- La2Mo2O7 (Pnnm, 22 atoms per cell, diffraction): unit-cell volume (lab-measured) 287.1 Å³
- KH4C3S3N3O (P-1, 60 atoms per cell, 299 K, diffraction): unit-cell volume (lab-measured) 849.6 Å³
- KLuS2 (α-NaFeO2 type, R-3m, hexagonal axes, 12 atoms per cell, X-ray diffraction): unit-cell volume (lab-measured) 294 Å³
- K4MnCl6 (chlormanganokalite, R-3c, hexagonal axes, Z = 6): unit-cell volume (lab-measured) 1823 Å³
- FeSe2 (dzharkenite, pyrite type, Pa-3, 12 atoms per cell): unit-cell volume (lab-measured) 193.4 Å³
- Cd3P2 (Zn3P2 type, P42/nmc, Z = 8): unit-cell volume (lab-measured) 943.9 Å³
- Ni12P5 (I4/m, 34 atoms per cell, diffraction): unit-cell volume (lab-measured) 379 Å³
- Na3Li3Al2F12 (cryolithionite, garnet type, Ia-3d, Z = 8, X-ray powder diffraction): unit-cell volume (lab-measured) 1781 Å³